Calculated properties

hexagonal SrPdP (strontium palladium phosphide) (P-6m2, hexagonal); GGA-PBEsol; bulk modulus B0: 83 GPa
orthorhombic LuFe₆Co₄Si₂ (lutetium iron cobalt silicide) (Immm, orthorhombic); r²SCAN; bulk modulus B0: 161 GPa
Ag2PdCr2S6 (C2/m); r²SCAN; bulk modulus B0: 44 GPa
monoclinic ZnInGeAs₃ (Cm, monoclinic); MACE-MPA-0 (machine-learned potential); bulk modulus B0: 56 GPa
monoclinic Rb₂WO₄ (rubidium tungsten oxide) (C2/m, monoclinic); r²SCAN; bulk modulus B0: 29 GPa
monoclinic Ba₃Zn₂Ga₃ intermetallic (C2/m, monoclinic); r²SCAN; bulk modulus B0: 32 GPa
cubic ScNi₂ intermetallic (Fd-3m, cubic); MACE-MPA-0 (machine-learned potential); bulk modulus B0: 134 GPa
tetragonal CdPbAs₂ (cadmium lead arsenide) (I-42d, tetragonal); PET-MAD-S 1.6 (machine-learned potential); bulk modulus B0: 50 GPa
tetragonal Rb₂CdO₂ (rubidium cadmium oxide) (I4/mmm, tetragonal); GGA-PBEsol; bulk modulus B0: 28 GPa
tetragonal Pb₂SeS (P4/mmm, tetragonal), 3:3 superlattice; PET-MAD-S 1.6 (machine-learned potential); bulk modulus B0: 52 GPa
triclinic Te₂O₃F₂ (P-1, triclinic); r2SCAN+rVV10; bulk modulus B0: 34 GPa
orthorhombic NaLi₂Ba₃Ag₂Po₂Te₆ (Cmm2, orthorhombic); r2SCAN+rVV10; bulk modulus B0: 35 GPa
YSc2N (P63/mmc); r²SCAN; bulk modulus B0: 77 GPa
hexagonal Nb₂V₃Ge (niobium vanadium germanide) (P6₃/mmc, hexagonal); r²SCAN; bulk modulus B0: 191 GPa
hexagonal LaMgZn₄ intermetallic (P6/mmm, hexagonal); r²SCAN; bulk modulus B0: 68 GPa
Sc2TiMnSi2 (P-4m2); r²SCAN; bulk modulus B0: 99 GPa
Be5STe4 (Imm2); GGA-PBEsol; bulk modulus B0: 65 GPa
NiP3 (Im-3); r²SCAN; bulk modulus B0: 127 GPa
cubic Ag₃Mg₄F₁₂ (silver magnesium fluoride) (Im-3, cubic); r²SCAN; bulk modulus B0: 92 GPa
orthorhombic Ba₂Cu₃O₅ (barium copper oxide) (Immm, orthorhombic); SevenNet-0 (machine-learned potential); bulk modulus B0: 102 GPa
orthorhombic TiRh intermetallic (Pmma, orthorhombic); GGA-PBEsol; bulk modulus B0: 208 GPa
orthorhombic BaSrPdAg intermetallic (Amm2, orthorhombic); r²SCAN; bulk modulus B0: 32 GPa
orthorhombic Mg₃Zn₄Ga₄ intermetallic (Immm, orthorhombic); r²SCAN; bulk modulus B0: 62 GPa
tetragonal NiPtCu₆ intermetallic (I4mm, tetragonal), 1:1 superlattice; EAM (force field); bulk modulus B0: 146 GPa
orthorhombic YFe₅Ga₇ intermetallic (Imm2, orthorhombic); r²SCAN; bulk modulus B0: 112 GPa
orthorhombic V₄CrRu intermetallic (Cmmm, orthorhombic); r²SCAN; bulk modulus B0: 238 GPa
tetragonal InPO₄ (I4₁/amd, tetragonal); r²SCAN; bulk modulus B0: 162 GPa [observed: InPO4 (Cmcm): bulk modulus = 97 GPa (powder, synchrotron XRD in a diamond anvil cell)]
V2MoFe (F-43m); GGA-PBEsol; bulk modulus B0: 237 GPa
kovdorskite (Mg₂(PO₄)(OH)·3H₂O); r²SCAN; bulk modulus B0: 56 GPa
CuMoO4 (Cmcm); r²SCAN; bulk modulus B0: 75 GPa [observed: CuMoO4 (α, P-1): bulk modulus = 62 GPa (powder, third-order Birch-Murnaghan fit, B0' = 5.1, high-pressure XRD)]
hexagonal LaNi₄Cu intermetallic (P-6m2, hexagonal); r²SCAN; bulk modulus B0: 141 GPa
SrMg3(CO3)4 (R32); r²SCAN; bulk modulus B0: 105 GPa